DFT results

a hybrid's calculation of manganese's light (HSE06 ΔSCF on r²SCAN+U's structure, scaled to measurement) run on SrZn2O3 (space group Immm) finished: energy of Mn²⁺'s emission = 1.578 eV
r²SCAN+rVV10 run on TlMg3In5Te12 (space group C2) finished: volume = 35 Å³/atom
r2SCAN meta-GGA run on (0001)-oriented Sc4PdAgZn2 surface (space group R-3m, #166), Ag-terminated, with Sc beneath and, on the other side, Sc-terminated, with Zn beneath finished: mean surface energy = 1.43 J/m², mean tensile surface stress averaged over directions = 0.5 N/m
r2SCAN meta-GGA run on MgBeS2 (space group Pna21, #33), temperature: 300, grain: 20 finished: lattice thermal conductivity along c at 300 K by the Boltzmann equation in r2SCAN = 18.16 W/(m K)
r2SCAN meta-GGA run on anti-CdI2-type Ti2O (space group P-3m1, #164), at 300 K finished: frequency below which heat is carried (50%) = 159 cm-1, frequency below which heat is carried (90%) = 293 cm-1
r²SCAN+U run on Fe2InSnO6 (space group P1), at 600 K finished: frequency below which heat is carried in 100 nm grains (50%) = 79 cm-1, frequency below which heat is carried in 100 nm grains (90%) = 214 cm-1
r²SCAN, from the Fermi surface run on full-Heusler Co2FeAl finished: mean plasma frequency = 5.74 eV
r²SCAN+rVV10 with HSE06 band edges run on TiSe2(0001) (P-3m1)/GaPO4(0001) (P3121) interface (remark: this method failed a lab check: a barrier's change between two metals on one substrate) finished: electron barrier = 4.40 eV, hole barrier = 2.32 eV